DFT results

Compound; Symmetry; System; Method; Remark; Result; expt.
B2 ScCd; -; -; DFT (r2SCAN); -; "single-axis rms displacement u_rms (Sc, 298 K) 0.101 Å; single-axis rms displacement u_rms (Cd, 298 K) 0.114 Å"; -
NiCu3Zn4; P4/mmm; -; DFT (r2SCAN); -; "partial DOS of Ni 3d states at EF per eV and Ni atom 0.54; partial DOS of Cu 3d states at EF per eV and Cu atom 0.071; partial DOS of Zn 3d states at EF per eV and Zn atom 0.008"; -
Ca6NiBi2; P-62m, No. 189; -; r2SCAN+rVV10; -; "energy above the ground-state hull 75 meV per atom; E_coh 3.16 eV/atom; crystal density 4.35 g/cm3; E_form (SOC) -0.558 eV/atom"; -
CaCoSi; P4/nmm, No. 129; double counting: fixed, bands: r2scan, kelvin: 600; r2SCAN+DMFT at 600 K with a fixed double counting, paramagnetic; -; PM-state E_gap (DMFT) 0.0 eV; -
AgCrZrS4; P2/m, No. 10; -; DFT (r2SCAN); -; "effective mass of electrons along the crystallographic b axis 0.26 m0; electron m* at 3° relative to [10−1] 2.1 m0; electron effective mass in a direction tilted 21 degrees from the a axis 7.8 m0"; -
gamma-H4NBr; P4/nmm, No. 129; +1.5% uniaxial strain along [100], other dimensions held; PET-OMAD-S+D3(BJ) (machine-learned potential); without LO-TO splitting; highest-frequency Γ mode without LO–TO splitting 3107 cm-1; unstrained H4NBr (phase II, disordered cubic (CsCl type), P-43m): highest zone-centre phonon = 3135 cm⁻¹ (single crystal, 300 K, F2 N-H stretch (nu3), highest Raman-active fundamental, Raman scattering)
CaSc2Se4; P2/m; -; r2SCAN with spin–orbit coupling; The undoped crystal's own electrons and holes change the coefficient by 10 μV/K or more up to 10¹⁸ per cm³ at 900 K, and the second set's often at heavier doping and lower temperature too. Those values hang on the gap, and on giving electrons and holes the same relaxation time. r2SCAN usually makes a gap too narrow. HSE06 gives these bands a gap of 1.42 eV; "intrinsic S at 600 K -44 μV/K; intrinsic S at 900 K -81 μV/K"; -
Ca3Sb2S4Te2; R-3m; -; r2SCAN+D3(BJ); -; electron effective mass m* 0.23 m0; -
RbV2Br6; C2/m; -; DFT (r2SCAN); -; average vanadium spin moment with its induced spin polarisation included 2.5 Bohr magnetons; -
HfO2 covered by crystalline Hf3AlC4, with 7 O/nm² at the interface; -; -; r2SCAN with HSE06 band edges; "a learned potential made the glass; doubtful"; ΦBp 4.109 eV; -
NdS2; P21/c, No. 14; -; DFT (r2SCAN); -; V/N 22.2 A^3/atom; NdS2 (P4/nmm): volume = 21.65 Å³/atom (diffraction)
Gd3BiSn4O14; R-3m; -; DFT (r2SCAN); -; "depth of the opposite-spin VBM below the overall VBM 0.05 eV; width of the fully spin-polarized energy window above the CBM 0.03 eV"; -
SrCa2LaIr; P4/mmm; (001) surface, ending in SrLa over Ca2Ir; DFT (r2SCAN); -; work function φ 2.67 eV; -
RhSbO4; I41md, No. 109; -; MACE-MPA-0 (machine-learned potential); -; formation energy -1.28 eV/atom; -
SrCaPI; R3m; -; r2SCAN+rVV10; -; "energy above the ground-state hull 7 meV per atom; E_coh 3.95 eV/atom; crystal density 3.75 g/cm3; E_form (SOC) -1.650 eV/atom"; -
Rh2SeSCl2; Cm, No. 8; -; r2SCAN+rVV10; -; "energy above the ground-state hull 21 meV per atom; E_coh 4.10 eV/atom; crystal density 5.35 g/cm3"; -
BaNi2P2; I4/mmm, No. 139; at 1.5 GPa; PBEsol+DMFT; -; "largest long-lived d-shell local moment in the paramagnetic state 0.058 Bohr magnetons; max. d-shell μ_inst 1.009 Bohr magnetons; ratio of the quasiparticle effective mass to the band mass 1.180"; -
W2N3; Cm, No. 8; -; r2SCAN+DMFT at 600 K, paramagnetic; -; "instantaneous on-site magnetic moment m_inst (DMFT) 1.615 Bohr magnetons; DMFT local moment m_loc on long timescales 0.06 Bohr magnetons; PM-state E_gap (DMFT) 0.0 eV"; -
Bi2PdO4; P4/ncc; -; r2SCAN with spin–orbit coupling; The undoped crystal's own electrons and holes change the coefficient by 10 μV/K or more up to 10¹⁹ per cm³ at 300 K, up to 10²⁰ at 600 K and up to 10²⁰ at 900 K, and the second set's often at heavier doping and lower temperature too. Those values hang on the gap, and on giving electrons and holes the same relaxation time. r2SCAN usually makes a gap too narrow. HSE06 gives these bands a gap of 1.43 eV; "conductivity-to-relaxation-time ratio (undoped, a direction, 300 K) 0.042 ×10¹⁸ per Ω m s; conductivity-to-relaxation-time ratio (undoped, a direction, 600 K) 0.91 ×10¹⁸ per Ω m s; conductivity-to-relaxation-time ratio (undoped, a direction, 900 K) 2.9 ×10¹⁸ per Ω m s; intrinsic c-axis conductivity normalised by the relaxation time τ at 300 K 0.11 ×10¹⁸ per Ω m s; intrinsic c-axis conductivity normalised by the relaxation time τ at 600 K 2.5 ×10¹⁸ per Ω m s; intrinsic c-axis conductivity normalised by the relaxation time τ at 900 K 8.3 ×10¹⁸ per Ω m s"; -
Ca3MgO; Pm-3m, No. 221; -; DFT (r2SCAN); -; formation energy -1.24 eV/atom; -
Ba2MgBi2; Cmc21; -; DFT-PBEsol; -; ΘD (elastic) 156.6 K; -
Sr2(HF)2(HF2)2(PF6)F; P4122, No. 91; -; r2SCAN shifted to the HSE06 gap; -; "long-wavelength index of refraction 1.38; high-frequency dielectric constant 1.89; 589 nm refractive index 1.38; birefringence in the long-wavelength limit 0.021; birefringence at 589 nm 0.021; Abbe's number 130"; -
Ta6WFe5; Cmmm, No. 65; -; DFT (r2SCAN); -; net spin moment 0.37 Bohr magnetons per atom; -
Cs3Rb2(O2)4; C2/m, No. 12; -; r2SCAN+rVV10; -; formation energy -1.03 eV/atom; -
HfWSi2C4; P3m1, No. 156; P3m1 order with 40% unlike pairs; DFT (r2SCAN); -; "DOS within ~0.4 eV of EF 0.315 states/eV per atom; energy difference ΔE with respect to the P3m1 arrangement having 20% dissimilar-atom pairs 81.06 meV per atom"; -
ScInSb2Te6; R3m, No. 160; on the lattice of ScBiSb2Te6; optB86b-vdW; -; DOS within ~0.2 eV of EF 0.207 states/eV per atom; -
(1 1 0) HfRu2Ge surface; Fm-3m, No. 225; 4.4 Å film; DFT (r2SCAN); -; "mean distance to the closest neighbouring atom 2.582 Å; slab thickness between the outermost nuclei 2.399 Å; shortest interatomic contact 2.572 Å"; -
NbMo3; Immm, No. 71; at 8 GPa; DFT-PBEsol; -; lowest q = 0 optical phonon frequency ν_opt (minus sign if imaginary) 187.6 cm-1; -
Ta4Nb3Co6; R-3m, No. 166; -; DFT (r2SCAN); -; formation energy -0.12 eV/atom; -
orthorhombic ZnSiN2; -; N-on-Zn antisite; DD-RSH-CAM; -; "transition level ε(-/2-) measured from the VBM 4.39 eV; transition level ε(-/2-) measured down from the CBM 1.10 eV; transition level ε(2-/3-) measured from the VBM 4.71 eV; transition level ε(2-/3-) measured down from the CBM 0.78 eV"; -
Ca4Ti4GeSi3O20; P1, No. 1; -; DFT (r2SCAN); -; frequency of the highest polar LO mode 1011 cm-1; -
K2SiO2(NH2)2; P21/c, No. 14; -; DFT (r2SCAN); -; V/N 11.3 A^3/atom; -